Calculated properties

bronze-phase TiO₂
functional: r2SCANh
volume: 11.8 Å³ per atom
measured: TiO2 (P42/mnm): volume = 10.39 Å³/atom (300 K, diffraction)

RhIn₂ (Cmc2₁), +3% [001] uniaxial strain
functional: r²SCAN
lattice constant a: 3.029 Å
lattice constant b: 12.83 Å
lattice constant c: 6.859 Å
density: 8.289 g/cm³
mean distance to the nearest neighbour: 2.681 Å
shortest distance from In to its first shell of neighbours: 2.668 Å

CeNiIn₄ (Cmcm)
functional: r²SCAN
magnetic moment: 0.00 μB per atom

BaPd₄SnP₂ (P4/mmm)
functional: r²SCAN
reflectance (450 nm): 43 %
reflectance (550 nm): 53 %
reflectance (633 nm): 54 %
reflectance (650 nm): 54 %

RbY3F10 (Fm-3m), at 600 K
functional: r²SCAN
lattice thermal conductivity: 1.8 W/(m K)
isotopically pure lattice thermal conductivity: 1.8 W/(m K)
lattice thermal conductivity in 100 nm grains: 1.6 W/(m K)
lattice thermal diffusivity: 0.62 mm²/s
isochoric heat capacity: 2.87 MJ/(m³ K)
heat capacity weighted anharmonic linewidth percent of frequency: 6.2

Sr2IrRuFe2Si4 (C222)
functional: r²SCAN
remark: doubtful
volume: 17.7 Å³ per atom

(110) Y₅Ag surface (P4/mmm), 7.5 Å slab
functional: r2SCAN+D3(BJ)+SOC
density of states within about 0.2 eV of the Fermi level: 1.757 states/eV per atom

Cu3NbTe2Se2 (Cmm2)
functional: r2SCAN+rVV10
rms displacement along one axis at 298 K (Cu): 0.116 Å
rms displacement along one axis at 298 K (Nb): 0.081 Å
rms displacement along one axis at 298 K (Te): 0.100 Å
rms displacement along one axis at 298 K (Se): 0.100 Å